Simulation summary

With r²SCAN, we obtain for rutile iridium(IV) oxide (at 1.5 GPa) a near-Fermi-level density of states (DOS, window half-width ≈ 0.2 eV) of 0.469 states/eV per atom, a direction-averaged ω_p of 3.942 eV, an in-plane Drude plasma frequency of 4.271 eV, an ω_p ∥ c of 3.182 eV, a direction-averaged ρλ of 11.91 10⁻¹⁶ Ω m² and a ρ_0λ within the basal plane of 10.56 10⁻¹⁶ Ω m².
Calculations on NaCl-type indium(II) telluride (at 3 GPa) with r²SCAN yield a near-Fermi-level density of states (DOS, window half-width ≈ 0.2 eV) of 0.449 states/eV per atom and a mean Fermi velocity ⟨v_F⟩ of 10.05 10⁵ m/s.
Calculations on hexagonal NbMoAlC (space group No. 187) with GGA-PBEsol yield a near-Fermi-level density of states (DOS, window half-width ≈ 0.2 eV) of 0.419 states/eV per atom, a Hill shear modulus of 127.0 GPa, a Hill Young's modulus E_H of 312.8 GPa, a C11 of 347.9 GPa, a C12 of 84.41 GPa and a C13 of 140.4 GPa.
Calculations on cubic LaTe (lanthanum monotelluride) (space group No. 225) (on the lattice of InTe) with PBEsol+SOC yield a near-Fermi-level density of states (DOS, window half-width ≈ 0.2 eV) of 0.589 states/eV per atom and a mean Fermi velocity ⟨v_F⟩ of 7.284 10⁵ m/s.
Calculations on tetragonal caesium superoxide (+2% biaxial strain in the (110) plane) with r²SCAN+SOC yield a near-Fermi-level density of states (DOS, window half-width ≈ 0.2 eV) of 2.237 states/eV per atom and a mean Fermi velocity ⟨v_F⟩ of 0.830 10⁵ m/s.
Calculations on nickeline (NiAs) (space group P63/mmc) (+1% biaxial strain in the (0001) plane) with GGA-PBEsol yield a near-Fermi-level density of states (DOS, window half-width ≈ 0.2 eV) of 0.600 states/eV per atom, a direction-averaged ω_p of 6.486 eV, an in-plane Drude plasma frequency of 6.508 eV, an ω_p ∥ c of 6.442 eV, a direction-averaged ρλ of 7.968 10⁻¹⁶ Ω m² and a ρ_0λ within the basal plane of 7.952 10⁻¹⁶ Ω m².
With DFT-LDA, we obtain for ZrWN (space group P3m1) (on the lattice of TiWN) a near-Fermi-level density of states (DOS, window half-width ≈ 0.2 eV) of 0.303 states/eV per atom and a mean Fermi velocity ⟨v_F⟩ of 6.824 10⁵ m/s.
With GGA-PBE, we obtain for tetragonal NiCuAl₂ (space group No. 123) (on the lattice of RuCuAl2) a near-Fermi-level density of states (DOS, window half-width ≈ 0.2 eV) of 0.281 states/eV per atom and a mean Fermi velocity ⟨v_F⟩ of 8.235 10⁵ m/s.
With GGA-PBEsol, we obtain for the (010) surface of NbW3 (space group Cmmm) (9.0 Å film) (remark: doubtful) a near-Fermi-level density of states (DOS, window half-width ≈ 0.2 eV) of 0.669 states/eV per atom.
Calculations on AgCd (space group Pm-3m) (+1.2% uniaxial strain along [111]) with rev-vdW-DF2 yield a near-Fermi-level density of states (DOS, window half-width ≈ 0.2 eV) of 0.250 states/eV per atom and a mean Fermi velocity ⟨v_F⟩ of 15.65 10⁵ m/s.
With SCC-DFTB (tight binding), we obtain for Ag (space group Fm-3m) (at 4.5 GPa) a near-Fermi-level density of states (DOS, window half-width ≈ 0.2 eV) of 0.326 states/eV per atom and a mean Fermi velocity ⟨v_F⟩ of 11.88 10⁵ m/s.
Calculations on Si2SeCTe5 (space group P3m1) (at 2 GPa) with r²SCAN (remark: doubtful) yield a near-Fermi-level density of states (DOS, window half-width ≈ 0.2 eV) of 0.157 states/eV per atom.
Calculations on fcc Ir (space group Fm-3m) (+5.4% shear strain between [001] and [110]) with r²SCAN yield a near-Fermi-level density of states (DOS, window half-width ≈ 0.2 eV) of 0.891 states/eV per atom, a mean Fermi velocity ⟨v_F⟩ of 7.986 10⁵ m/s, a direction-averaged ω_p of 10.81 eV, a direction-averaged ρλ of 3.700 10⁻¹⁶ Ω m², a strain energy per atom of 36.57 meV atom⁻¹ and a shear stress component of 15.31 GPa. In experiments on Ir (Fm-3m), the product of resistivity and mean free path is 3.8 10⁻¹⁶ Ω m² (film, 295 K, by Fuchs' model, Fuchs-Sondheimer fit of resistivity against thickness).
With r²SCAN, we obtain for tetragonal TaNbN (space group No. 129) a near-Fermi-level density of states (DOS, window half-width ≈ 0.2 eV) of 0.546 states/eV per atom.
Calculations on CsCl-type TiRu with GGA-PBEsol yield a near-Fermi-level density of states (DOS, window half-width ≈ 0.2 eV) of 0.268 states/eV per atom, a mean Fermi velocity ⟨v_F⟩ of 6.644 10⁵ m/s, a direction-averaged ω_p of 4.964 eV and a direction-averaged ρλ of 14.55 10⁻¹⁶ Ω m².
With GGA-PBEsol, we obtain for cubic dimagnesium stannide (+1.5% biaxial strain in the (001) plane) a near-Fermi-level density of states (DOS, window half-width ≈ 0.2 eV) of 0.091 states/eV per atom, a strain energy per atom of 2.877 meV atom⁻¹ and an avg. in-plane stress (+ = tension) of 1.162 GPa.